Calculated properties

layered perovskite Li2SrTa2O7 [Cmcm, #63] was studied in HSE06, where its calculated electronic band gap equals 3.86 eV. Experiment gives it an optical gap of 3.9 eV (roughly, at an unstated temperature, by diffuse reflectance, on a powder).
Rb2MgBr4 [I4/mmm] was studied in HSE06, where its calculated electronic band gap equals 5.04 eV.
Within PBEsol, LaYAl2In2 [P-3m1] (on the lattice of LaYZn2In2) is found to have a calculated electronic band gap of 0.00 eV.
Within HSE06, Ag6RhF12 [R-3] is found to have a calculated electronic band gap of 0.17 eV.
Within BEEF-vdW, V2MoWO10 [P-4, #81] (remark: not the ground state; doubtful: it relaxed to a cell whose proportions differ from the given one's by over 8%) is found to have a calculated electronic band gap of 0.31 eV.
La2SbO2 [I4/mmm, #139] was studied in HSE06, where its calculated electronic band gap equals 0.00 eV. As measured, La2SbO2 (anti-ThCr2Si2 type tetragonal, I4/mmm) has a band gap of 0.17 eV (film, optical absorption).
Within r2SCAN, TaRu5 [Cmmm, #65] (in the TaNi5 lattice) is found to have a calculated electronic band gap of 0.00 eV.
GaOF [P4_12_12, #92] was studied in HSE06, where its calculated electronic band gap equals 5.07 eV.
Within LDA, Sr2ZrO2S2 [I4/mmm, #139] is found to have a calculated electronic band gap of 2.18 eV.
Within r²SCAN+rVV10, Pb2(AsF6)(HF2)F2 [P-1] is found to have a calculated electronic band gap of 5.12 eV.
NiSeO2 [P1] was studied in HSE06, where its calculated electronic band gap equals 2.77 eV.
Within HSE06, RbLi3Zn4F12 [Im-3, #204] is found to have a calculated electronic band gap of 6.73 eV.
A random solid solution of Sn0.743Sr0.257Te [Fm-3m, #225] was studied in HSE06, where its calculated electronic band gap equals 1.14 eV.
Within HSE06, SnP3O9 [P-6c2] is found to have a calculated electronic band gap of 1.35 eV.
Within HSE06, Na2MgNb4O8 [P2/c, #13] is found to have a calculated electronic band gap of 2.15 eV.
CsAg [Fm-3m, #225] was studied in r2SCAN, where its calculated electronic band gap equals 1.24 eV.
KUCuS3 [Cmcm] (+0.5% uniaxial strain along [001]) was studied in PBEsol, where its calculated electronic band gap equals 0.00 eV.
MgZn3Te4 [P-4m2, #115] was studied in HSE06, where its calculated electronic band gap equals 2.45 eV. When MgZn3Te4 (alloy, F-43m) is measured, the band gap is 2.4 eV (UV-vis-NIR transmittance).
Within HSE06+D3, ZrSe2O6 [P-3m1, #164] (-1.5% (0001) biaxial strain) (remark: doubtful: it relaxed to a cell whose proportions differ from the given one's by over 8%) is found to have a calculated electronic band gap of 5.62 eV.
HgInF [P4/nmm, #129] was studied in HSE06, where its calculated electronic band gap equals 0.00 eV.
Within HSE06, Mg4La5Y3 [I4/mmm, #139] is found to have a calculated electronic band gap of 0.00 eV.
SrUP2S8 [P4_2/mbc, #135] was studied in HSE06, where its calculated electronic band gap equals 2.56 eV.
Within HSE06, LaTiIr2Ga [I-4m2, #119] is found to have a calculated electronic band gap of 0.00 eV.
Within HISS, the Pb4SSe3 (100) surface [P2_1/m, #11] (8.6 Å thin film) is found to have a calculated electronic band gap of 1.85 eV.